Q: What does DFT (r2SCAN) give for tetragonal La2Nb2As2O3 (I4/mmm)?
A: The bulk modulus is 102 GPa.

Q: What does hybrid DFT (HSE06) give for PbThF6 (P-6m2)?
A: The calculated band gap is 6.19 eV.

Q: What does DFT-PBEsol give for CuTaW2 (P4mm)?
A: The bulk modulus is 255 GPa.

Q: What does DFT (r2SCAN) give for LuAu2 (I4/mmm)?
A: The density of states within about 0.2 eV of the Fermi level is 0.307 states/eV per atom, the mean Fermi velocity is 7.547 10⁵ m/s, the Drude plasma energy (mean over directions) is 5.216 eV, the Drude plasma energy (in the basal plane) is 5.181 eV, the Drude plasma energy (along c) is 5.285 eV and the resistivity times mean free path, ρλ (mean over directions) is 15.63 10⁻¹⁶ Ω m².

Task: estimate the hybrid DFT (HSE06) result for monoclinic Cu2ZrBr6 (C2).
Answer: calculated band gap 2.80 eV

Task: estimate the DFT-PBE result for trigonal Ni2CoF6 (P312).
Answer: density 4.69 g/cm³, energy above competing phases 32 meV/atom and cohesive energy 4.07 eV/atom

Q: What does r²SCAN+U give for Li2MnCrO4 (C2/c)?
A: The largest atomic moment is 3.32 μB, the magnetisation is 0.00 T and the lead of parallel spins over the best other order is -48 meV per magnetic atom.

Task: estimate the DFT-PBEsol result for CuAu-ordered GaP0.5As0.5.
Answer: elastic constant C33 122.2 GPa, elastic constant C44 60.46 GPa, Poisson's ratio (Hill average) 0.244, Vickers hardness (empirical estimate) 7.215 GPa, longitudinal speed of sound in a polycrystal 5.438 km/s and transverse speed of sound in a polycrystal 3.164 km/s

Task: estimate the DFT-PBEsol result for tetragonal MoTaNbC3 (I4mm).
Answer: lowest optical phonon at the zone centre (negative if imaginary) 134.8 cm⁻¹

Task: estimate the WC result for tetragonal TaTiC2 (P4/mmm).
Answer: formation energy -0.87 eV per atom

Q: What does r²SCAN+rVV10 give for defect chalcopyrite CdAl2Te4?
A: The calculated band gap is 2.22 eV.

Task: estimate the DFT (r2SCAN) result for He in an interstitial position (He(i)) in trigonal NiCuAl3 (P3m1).
Answer: binding energy of one added He atom -1.64 eV, volume that one added He atom takes up 4.2 Å³ and change of the cell's net moment with one He atom added 0.00 μB

Task: estimate the hybrid DFT (HSE06) result for monoclinic LiHgB3O6 (P21/c).
Answer: formation energy -2.10 eV per atom

Task: estimate the r²SCAN+rVV10 result for rhombohedral ordered BSe0.25S0.75 (R-3m).
Answer: density 3.16 g/cm³, energy above competing phases 9 meV/atom and cohesive energy 5.05 eV/atom

Q: What does DFT-PBE give for fcc Au (at 2 GPa)?
A: The volume is 17.7 Å³ per atom.
Experiment gives Au (Fm-3m) at ambient pressure a volume of 16.96 Å³/atom (diffraction).

Task: estimate the DFT (r2SCAN) result for tetragonal Pa2UAl (P42/mmc).
Answer: magnetic moment 0.00 μB per atom